DFT results

When Na3WF8 (C2/c) is calculated with r2SCAN+U, the effective density of valence states at 300 K is 8.9e+20 per cm³, the distance to the next valence band of its spin is 0.00 eV and the distance to the valence top of the other spin is 2.48 eV.

When MoCu4 (I4/m) is calculated with DFT-r2SCAN, the resistivity at 300 K is 42.7 μΩ cm.

When Pr3Sb5O12 (I-43m) is calculated with DFT-r2SCAN, the formation energy is -2.32 eV per atom.

We ran DFT-r2SCAN on rock-salt TiN and found that its absorption of a small sphere in water (400 to 700 nm) is 45 μm²/μm³ and its absorption of a small sphere in water (700 to 1350 nm) is 1.4 μm²/μm³.

We ran DFT-r2SCAN on K3PtHS2O6Cl2 (Cmc21) and found that its energy above hull is 46 meV/atom, its cohesive energy is 4.02 eV/atom, its density is 3.26 g/cm³ and its formation energy with spin-orbit coupling is -1.610 eV/atom.

When the InSb/Mg0.9375Hg0.0625Te interface, strained to InSb (110) is calculated with HSE06 + SOC (remark: this method failed a lab check: barrier for electrons), the electron barrier from the first layer into the second is 1.219 eV.

When MgPd2Sn (P4/mmm) is calculated with DFT-r2SCAN, the permittivity at 633 nm (ε1) is -9.2 and the permittivity at 633 nm (ε2) is 6.9.

When YAlS3 (R-3) is calculated with DFT-r2SCAN, the electron density of states mass is 4.5 m_e, the effective density of conduction states at 300 K is 2.4e+20 per cm³, the distance to the next conduction band is 0.35 eV, the hole mass is 0.96 m_e, the hole density of states mass is 1.9 m_e and the effective density of valence states at 300 K is 6.5e+19 per cm³.

When Ag4CdGe2S7 (Cc) is calculated with DFT-r2SCAN, the static dielectric constant is 10.0.

When the (102) ordered Mg0.25Cd0.25Zn0.5Se surface (I-42m) (top layer MgCdZn2Se4, then MgCdZn2Se4) is calculated with r2SCAN+rVV10, the calculated gap at face is 1.91 eV.

When As on N's site next to Cd on Ga's site in wurtzite GaN (P63mc) is calculated with DFT-HSE06 (remark: As_N–Cd_Ga can rearrange into a lower defect), the binding energy (positive if they attract) (Fermi level at mid-gap) is -0.19 eV, the binding energy (positive if they attract) (Fermi level at the conduction band's bottom) is -0.19 eV and the binding energy (positive if they attract) (between neutral defects) is 0.85 eV.

When Pmc2_1 AlGaN2 (100) [wurtzite (11-20)] on a F-43m ZnS (110) substrate is calculated with r2SCAN+rVV10 with HSE06 band edges, the valence offset (film less substrate) is -0.03 eV and the conduction offset (film less substrate) is 0.95 eV.

We ran DFT-r2SCAN on Sr2GaVO6 (Fm-3m) and found that its elastic constant (C11) is 303 GPa, its elastic constant (C12) is 126 GPa and its elastic constant (C44) is 125 GPa.

When Sc3Zn2Ga (P4/mmm) is calculated with DFT-r2SCAN, the volume is 18.5 Å³ per atom.

When ScPSe2S2 (P-1) is calculated with r2SCAN+rVV10 shifted to the HSE06 gap, the calculated onset above band gap is 0.33 eV, the onset of direct absorption at 10 per μm is 3.28 eV, the direct absorption at 589 nm is 0.00 per μm and the efficiency of an ideal solar cell 0.5 μm thick by direct absorption is 10.9 %.

We ran HSE06 + SOC on Ca2MgSb2 (Cmc21) and found that its undoped conductivity over relaxation time (a, 600 K) is 0.0012 ×10¹⁸ per Ω m s, its undoped conductivity over relaxation time (a, 900 K) is 0.036 ×10¹⁸ per Ω m s, its undoped conductivity over relaxation time (b, 600 K) is 0.00044 ×10¹⁸ per Ω m s, its undoped conductivity over relaxation time (b, 900 K) is 0.013 ×10¹⁸ per Ω m s, its undoped conductivity over relaxation time (c, 600 K) is 0.00076 ×10¹⁸ per Ω m s and its undoped conductivity over relaxation time (c, 900 K) is 0.020 ×10¹⁸ per Ω m s.

When ZrTiAgAu (P4mm) is calculated with DFT-r2SCAN (remark: metallic, and in good metals electrons carry most of the heat), the bulk over shear modulus is 2.28, the longitudinal sound speed is 4.47 km/s, the transverse sound speed is 2.35 km/s, the mean sound speed is 2.63 km/s, the Debye temperature is 296 K and the minimum lattice thermal conductivity is 0.73 W/(m K).

We ran r2SCAN+rVV10 on ordered Hf0.5Ti0.5S2 (C2/m) and found that its rms displacement along one axis at 298 K (Hf) is 0.094 Å, its rms displacement along one axis at 298 K (Ti) is 0.123 Å and its rms displacement along one axis at 298 K (S) is 0.087 Å.

When WMoTe3Se (P-6m2) is calculated with r2SCAN+rVV10, the bulk over shear modulus is 1.32, the longitudinal sound speed is 3.19 km/s, the transverse sound speed is 1.96 km/s, the mean sound speed is 2.16 km/s, the Debye temperature is 222 K and the minimum lattice thermal conductivity is 0.47 W/(m K).

We ran r2SCAN+U+rVV10 on FeCr2O8(NO2) (C2/m) and found that its mean electron effective mass is 20.00 electron masses.

We ran DFT-r2SCAN on CaPb2WO6 (P2_1/c) and found that its calculated band gap is 2.39 eV.

We ran r2SCAN+rVV10 on BaMg2MnSe4 (Cmcm) and found that its shear modulus is 21.1 GPa, its Young's modulus is 55.9 GPa, its Poisson ratio is 0.32, its density is 4.74 g/cm³, its hydrostatic bulk modulus is 51.9 GPa and its universal anisotropy index is 2.2.

We ran MACE-MPA-0 (machine-learned potential) on zinc-blende AlAs (+1% (111) biaxial strain) and found that its volume is 23.7 Å³ per atom. In experiments on unstrained AlAs (F-43m), the volume is 22.67 Å³/atom (diffraction).

When a Sn-on-Zn antisite in Zn2Sn2As3N (C2) (host decomposition products as atomic reservoirs) is calculated with r2SCAN with HSE06 band edges (remark: further charges may be stable), the formation energy with Fermi level at valence band top (charge +2) is 0.19 eV, the formation energy with Fermi level at valence band top (charge +1) is 0.46 eV and the formation energy with Fermi level at valence band top (charge 0) is 0.73 eV.